crystal  space group  system  functional  remark  result  observed
YMnFeSi2  I-4m2  (100) surface, 7.7 Å film  HSE06 hybrid DFT  doubtful: it includes the strain energy of another functional's geometry  surface energy per unit area 1.8 J/m^2  -
tetragonal As4 Cs1 F13  I-4, #82  -  r2SCAN meta-GGA  -  minimum arsenic–fluorine bond distance d_min 1.74 Å; minimum cesium–fluorine bond distance d_min 3.01 Å  -
amorphous Zr36Hf35La29 oxide  -  -  r2SCAN+rVV10  a learned potential made the glass; this method failed its lab check; its conductivities tend to be low  Allen–Feldman κ at 100 K 0.414 W/(m·K); Allen–Feldman κ at 150 K 0.569 W/(m·K); Allen–Feldman κ at 200 K 0.679 W/(m·K); Allen–Feldman κ at 250 K 0.756 W/(m·K); Allen–Feldman κ at 400 K 0.874 W/(m·K); Allen–Feldman κ at 500 K 0.909 W/(m·K)  -
monoclinic Co2 Mg3 Sc2  C2/m, #12  -  MACE-MPA-0 (machine-learned potential)  -  B_0 58 GPa  -
BiCr2SbO8  Cmmm  -  r2SCAN+U shifted to the HSE06 gap  -  n_∞ 2.26; high-frequency dielectric constant 5.09; real part of the complex refractive index at 589 nm 2.41; optical anisotropy Δn in the long-wavelength limit 0.143; birefringence (λ = 589 nm) 0.127; direct optical absorption onset E_onset at 1 μm⁻¹ 2.44 eV  -
malayaite (CaSnSiO5)  -  -  LAK  -  calculated bandgap energy 4.3 eV  -
1T-VSe2  -  -  PBE+U  -  B_0 13 GPa  bulk modulus = 46.5 GPa (1T trigonal, 300 K, high-pressure powder x-ray diffraction)
monoclinic O6 S2 Sn1  P21/c, #14  native Sn interstitial (Sn_i)  r2SCAN with HSE06 band edges  further charges may be stable  number of unpaired electrons per defect of charge +4 0.00; number of unpaired electrons per defect of charge +3 1; number of unpaired electrons per defect of charge +2 0.00; number of unpaired electrons per defect of charge 0 0.00  -
P42/mmc PtS(101) on Ia-3 Sc2O3(100)  -  -  r2SCAN+rVV10  -  work of separation W_sep 1.09 J/m^2; shortest interfacial contact distance 1.95 Å; dipole potential step across the interface 0.51 eV  -
rhombohedral Ir4 Ru1  R-3m, #166  (10-11)-oriented surface, t_film = 9.3 Å  DFT-LDA  -  work function 5.3 eV  -
Sr2.7Ba0.3V2O8  R-3m, #166  random-alloy phase  HSE06 hybrid DFT  The cell didn't keep the structure that is given, since the atoms of one kind of site moved 0.20 Å together, so its values are those of a distorted form  calculated bandgap energy 5.3 eV  -
Ti4V2Sn3C3  C2/c  -  r2SCAN meta-GGA  -  Fermi-level DOS including spin-orbit effects 0.57 per eV per atom  -
monoclinic Br3 Gd1 Y1  C2/m, #12  -  r2SCAN+rVV10  -  DOS effective mass m_d* of the conduction band 3.2 m_0; N_c at 300 K 1.4e+20 cm⁻³; separation between the lowest conduction band and the next one of the same spin 0.00 eV; m_h* 4.2 m_0; m*_DOS,h 6.4 m_0; 300 K effective density of valence-band states N_V 4.1e+20 cm⁻³  -
orthorhombic Ag3 F8 Nb1  C222, #21  -  r2SCAN+rVV10  -  energy above hull (E_hull) 144 meV per atom; atomization energy per atom 4.11 eV atom⁻¹; theoretical density 4.23 g/cm3  -
hexagonal Ge1 Hf3 N2  P63/mmc, #194  -  r2SCAN meta-GGA  -  absolute value of eQV_zz/h at the nitrogen nucleus 0.102 MHz; maximum nitrogen nuclear quadrupole resonance (NQR) frequency 0.076 MHz  -
orthorhombic Ag1 Al1 As2 K2  Ibam, #72  -  r2SCAN+rVV10  -  calculated bandgap energy 1.2 eV  -
rhombohedral F3 Na1 Pb1  R3c, #161  -  the RPA on formation and cohesion (on r2SCAN's orbitals)  -  RPA-calculated E_form -2.61 eV atom⁻¹; RPA cohesive energy 3.85 eV atom⁻¹  -
La4IrCu2Si3HCl  P3m1  -  GGA-PBEsol  -  formation energy from the elements -0.9 eV atom⁻¹  -
MgCdPtO4  Imma  -  GGA-PBEsol  doubtful  one-third of the trace of the high-frequency dielectric tensor 5.499; directionally averaged long-wavelength refractive index 2.345  -
Y3Rh  Pnma  -  r2SCAN meta-GGA  -  ⟨V_Bader⟩(Y) 23.6 Å^3; ⟨V_Bader⟩(Rh) 38.1 Å^3  -
MoP  P-6m2  +3% shear strain between [0001] and [11-20]  GGA-PBEsol  -  electron-phonon resistivity at 300 K 10 micro-ohm cm  -
monoclinic Br3 N1 Pu1 Y1  C2/m, #12  -  r2SCAN+rVV10  -  total magnetic moment per atom 0.0 Bohr magnetons per atom  -
orthorhombic Au2 Se4 Sn1 Sr1  I222, #23  hole-type charge carriers  r2SCAN + spin-orbit coupling  The undoped crystal's own electrons and holes change the coefficient by 10 μV/K or more up to 10¹⁸ per cm³ at 900 K, and the second set's often at heavier doping and lower temperature too. Those values hang on the gap, and on giving electrons and holes the same relaxation time. r2SCAN usually makes a gap too narrow. HSE06 gives these bands a gap of 1.28 eV  Seebeck coefficient at 300 K and a carrier concentration of 1e+18 cm⁻³ 456 μV K⁻¹; Seebeck coefficient at 300 K and a carrier concentration of 1e+19 cm⁻³ 261 μV K⁻¹; Seebeck coefficient at 300 K and a carrier concentration of 1e+20 cm⁻³ 93 μV K⁻¹; Seebeck coefficient at 300 K and a carrier concentration of 1e+21 cm⁻³ 18 μV K⁻¹  -
orthorhombic Br11 Np2 Rb1  Ibam, #72  -  r2SCAN+U  -  mean energy of the filled bromine 4p states measured from the valence band edge -1.37 eV  -
tetragonal Ce1 Ni9 Si2  I41/amd, #141  Co on the Ni site (Co_Ni) (12-fold site), site fraction 1/18  HSE06 hybrid DFT  -  substitutional energy 0.9 eV  -
orthorhombic Hg1 Mg1 O2  Pmmn, #59  -  GGA-PBEsol  -  volume per atom 12 Å³/atom  -
orthorhombic Cl4 Cs1 Pd1 Rb1  Pmmm, #47  -  r2SCAN+rVV10  -  electron effective mass m* 1.50 m_0  -
orthorhombic Ba1 Hf4 N6  Cmcm, #63  -  r2SCAN meta-GGA  -  44 component of the elastic stiffness tensor in Voigt notation 123 GPa; 55 component of the elastic stiffness tensor in Voigt notation 87.0 GPa; 66 component of the elastic stiffness tensor in Voigt notation 94.4 GPa  -
trigonal Al1 O3 Si1  P-31m, #162  C on the O site (C_O), at the allowed chemical potentials that minimize its formation energy  r2SCAN with HSE06 band edges  -  charge-state +2 formation energy (E_F at the VB maximum) 3.20 eV; charge-state +1 formation energy (E_F at the VB maximum) 3.76 eV; charge-state 0 formation energy (E_F at the VB maximum) 5.39 eV; charge-state -1 formation energy (E_F at the VB maximum) 7.83 eV; charge-state -2 formation energy (E_F at the VB maximum) 12.74 eV  -
tetragonal C1 Ga1 Ti2 Zr1  P4/mmm, #123  -  r2SCAN meta-GGA  -  Zr 4d orbital occupancy per atom 3.1; centroid of the occupied Zr 4d PDOS (E_F = 0) -2.51 eV; Ti 3d orbital occupancy per atom 2.8; centroid of the occupied Ti 3d PDOS (E_F = 0) -2.05 eV; Ga 4s orbital occupancy per atom 1.2; centroid of the occupied Ga 4s PDOS (E_F = 0) -6.88 eV  -
monoclinic Na2 Sc2 Se6 Zr1  C2/m, #12  -  r2SCAN+rVV10  -  absolute value of eQV_zz/h at the scandium nucleus 2.12 MHz; maximum scandium nuclear quadrupole resonance (NQR) frequency 0.426 MHz; main component V_zz of the EFG tensor at Zr -1.06 ×10²¹ V/m²; Zr quadrupolar asymmetry parameter η_Q 0.55; absolute value of eQV_zz/h at the zirconium nucleus 4.50 MHz; maximum zirconium nuclear quadrupole resonance (NQR) frequency 1.28 MHz  -
LaNiZn4  P-6m2  -  r2SCAN meta-GGA  -  formation energy from the elements -0.3 eV atom⁻¹  -